| compound | symmetry | method | result | measured |
|---|---|---|---|---|
| SrGd2O4 | Fd-3m | r2SCAN meta-GGA | max. atomic-sphere spin moment m_s 6.86 μB; avg. spin splitting (VBM − 1 eV to VBM) 0.037 eV; mean spin-splitting energy over the first 1 eV of the unoccupied bands 0.038 eV; energy of the most stable non-altermagnetic spin configuration with respect to the most stable altermagnetic one 0.0 meV per magnetic atom | SrGd2O4 (Pnma): ordered moment 6.8 μB (for Gd, 1.6 K, powder neutron diffraction) |
| Ca3VBr8 | R-3m, #166 | r2SCAN+U+rVV10 | max. atomic-sphere spin moment m_s 2.62 μB | - |
| FeInF6 | P-31c, #163 | r2SCAN+U | max. atomic-sphere spin moment m_s 4.11 μB | - |
| Sr2FeTaO6 | P21/c, #14 | r2SCAN+U | max. atomic-sphere spin moment m_s 4.03 μB; energy of the most stable non-altermagnetic spin configuration with respect to the most stable altermagnetic one -17 meV per magnetic atom | - |